Simulation summary

a hybrid's calculation of manganese's light (HSE06 ΔSCF on r2SCAN+U's structure, scaled to measurement) predicts that CaZnSiO4 [Pnma, #62] (ion: Mn2+) has an energy of Mn²⁺'s emission of 1.75 eV.
a hybrid's calculation of manganese's light (HSE06 ΔSCF on r2SCAN+U's structure, scaled to measurement) gives SrCa3O4 [Pm-3m] an energy of Mn²⁺'s emission of 2.112 eV.